Simulation summary

Compound & Space group & Case & Theory & K0 [GPa] & expt. \\
\hline
C4H20B4I2N2O6 & P-1 & at 3 GPa & rVV10 & 31 & - \\
Ni4CuZnSi7 & Imma & - & r²SCAN & 156 & - \\
Y2MgZn4 & C2/m & - & r²SCAN & 69 & - \\
Mg5PdIn4 & P4/mmm & - & r²SCAN & 53 & - \\
Ta2Nb2Pd & Fmmm & - & r²SCAN & 192 & - \\
rocksalt niobium monocarbide & - & - & PBE+D3 & 318 & bulk modulus = 281 GPa (powder, synchrotron X-ray diffraction in a diamond anvil cell to 38 GPa) \\
Ba3ZrV2O9 & C2 & - & r2SCAN+U & 128 & - \\
Ru2GaSb & Fm-3m & - & r²SCAN & 209 & - \\
SrPt2B2C & I4/mmm & - & r²SCAN & 179 & - \\
SrCuZn(PO4)2 & P-1 & - & r²SCAN & 94 & - \\
Sr2PdInO6 & P21/c & - & r²SCAN & 148 & - \\
maslovite (BiPtTe) & - & - & r2SCAN+rVV10 & 100 & - \\
CuScAl4O8 & R3m & - & SevenNet-0 (machine-learned potential) & 192 & - \\
Ge17Te2 & R-3m & - & r2SCAN+rVV10 & 68 & - \\
BaMg(CO3)2 (barium magnesium carbonate) & R-3 & - & r²SCAN & 77 & BaMg(CO3)2 (R-3c): bulk modulus = 66.2 GPa (single crystal, single-crystal X-ray diffraction in a diamond-anvil cell) \\
Sr2TiVO6 & I4/mmm & - & r2SCAN+U & 182 & - \\
Hf6Pd7Ga16 & Fm-3m & - & r²SCAN & 136 & - \\
Cs10Sn4Te3 & I-42m & - & r2SCAN+rVV10 & 11 & - \\
Th(SO4)(TeO3) & P21/c & - & r2SCAN+rVV10 & 57 & - \\
Ce2Lu10Pt3Al2Sn7O42 & P-3m1 & - & r²SCAN & 199 & - \\
HoHg3 & P63/mmc & - & r²SCAN & 72 & - \\
Hf4BN3 & Pm-3m & - & r²SCAN & 251 & - \\
pyrite-type copper diselenide & - & - & r²SCAN & 72 & - \\
Sn2Sb2Te5 & P-3m1 & - & r2SCAN+rVV10 & 31 & - \\
MgCrO4 (magnesium chromate) & Cmcm & - & r2SCAN+rVV10 & 75 & - \\
Mn2Co3Si & Cmmm & - & PET-OMat-S (machine-learned potential) & 197 & - \\
Y2ZrCu6 & P6/mmm & - & r²SCAN & 97 & - \\
Ca2PtAuP2 & P-6m2 & - & HSE & 86 & - \\
Sc2TiRh5B2 & P4/mbm & - & r²SCAN & 215 & - \\